When Mg on As's site in monoclinic As2Se3 [P21/c] (site 4e at 0.37 0.2 0.76) is calculated with HSE06, the ε(3+/2+) − Ev is 0.06 eV, the Ec − ε(3+/2+) is 2.02 eV, the ε(2+/1+) − Ev is 0.11 eV, the Ec − ε(2+/1+) is 1.96 eV, the ε(1+/1−) − Ev is 0.70 eV and the Ec − ε(1+/1−) is 1.38 eV.

We ran PBEsol on monoclinic BrClH2O2PbSr [Cm] (+1% [100] uniaxial strain) and found that its average volume per atom is 18 A^3/atom.

When orthorhombic BaMg2Zn [Cmcm] is calculated with r2SCAN, the DOS at EF is 0.61 per eV per atom.

When rhombohedral Cd5S4Se [R3m] is calculated with r2SCAN+rVV10, the largest eigenvalue of κ_lat (r2SCAN, phonon BTE, T = 300 K) is 6.64 W/(m K).

We ran r2SCAN on monoclinic BaGa2Ni3 [C2/m] and found that its unscreened Drude plasma energy is 3.50 eV, its minimum principal-axis bare plasma energy ħω_p,min is 1.80 eV, its lowest plasmon excitation energy is 11.28 eV, its plasmonic quality factor −ε1/ε2 at 633 nm is 0.33, its solar absorptivity of the opaque material is 41 % and its visible transmittance T_vis at a film thickness of 10 nm is 34 %.

We ran r2SCAN on hexagonal Fe3MnMo2 [P63/mmc] and found that its 4d-projected electron count per Mo site in the occupied bands is 5.4, its occupied Mo 4d band centre relative to EF is -2.40 eV, its 3d-projected electron count per Mn site in the occupied bands is 5.7, its occupied Mn 3d band centre relative to EF is -2.75 eV, its 3d-projected electron count per Fe site in the occupied bands is 6.7 and its occupied Fe 3d band centre relative to EF is -2.84 eV.

When tetragonal PtRhSi2Sr [I-4m2] is calculated with r2SCAN, the density of states at the Fermi level with spin-orbit coupling is 0.56 per eV per atom.

When rhombohedral AuIRb2 [R-3m] is calculated with r2SCAN+rVV10 shifted to the HSE06 gap, the threshold energy for direct absorption of 1 per micrometer is 3.54 eV, the calculated blueshift of the absorption onset from the bandgap is 0.05 eV, the threshold energy for direct absorption of 10 per micrometer is 3.68 eV, the direct contribution to the absorption coefficient at 589 nm is 0.00 per μm and the ideal solar conversion efficiency of a 0.5 micron thick PV cell without phonon-assisted absorption is 1.1 %.

We ran PBEsol on the (001) facet of tetragonal Li2O (lithium oxide) [P42/mnm] (d_slab = 13.8 Å) and found that its conduction band minimum below the vacuum level is 1.8 eV.

We ran r2SCAN+rVV10 on trigonal AlAsO4 (aluminum arsenate) [P3121] and found that its average volume per atom is 13 A^3/atom. As measured, it has a volume of 13.68 Å³/atom (diffraction).

When orthorhombic Ca3Ga2Pd2 [Pbcm] is calculated with r2SCAN, the average volume per atom is 23 A^3/atom.

When tetragonal Cs2O5Pu [P4/mmm] is calculated with r2SCAN+rVV10, the mean atoms-in-molecules (AIM) charge on Cs is 0.90 e, the mean atoms-in-molecules (AIM) charge on Pu is 2.81 e and the mean atoms-in-molecules (AIM) charge on O is -0.92 e.

When Sr2In7 [P-3m1] is calculated with r2SCAN, the Sr 4d projected DOS at the Fermi level (states/eV per Sr atom) is 0.42, the In 5s projected DOS at the Fermi level (states/eV per In atom) is 0.087 and the In 5p projected DOS at the Fermi level (states/eV per In atom) is 0.32.

When orthorhombic La2RuY [Cmcm] is calculated with r2SCAN, the reflectivity for light of wavelength 450 nm is 56 %, the reflectivity for light of wavelength 550 nm is 54 %, the reflectivity for light of wavelength 633 nm is 53 % and the reflectivity for light of wavelength 650 nm is 53 %.

We ran r2SCAN+rVV10 on orthorhombic PbCN2 (lead cyanamide) [Pnma] and found that its elastic stiffness C11 is 91.8 GPa, its elastic stiffness C12 is 39.3 GPa, its elastic stiffness C13 is 32.1 GPa, its elastic stiffness C22 is 77.9 GPa, its elastic stiffness C23 is 22.3 GPa and its elastic stiffness C33 is 45.4 GPa.

When the point defect Br(Cl)⁰ in tetragonal Br4Cl2SeTl2 [I4/m] (36-atom simulation cell) is calculated with PBEsol, the calculated largest energy gap near the Fermi level is 1.617 eV and the calculated HOMO-LUMO gap is 1.617 eV.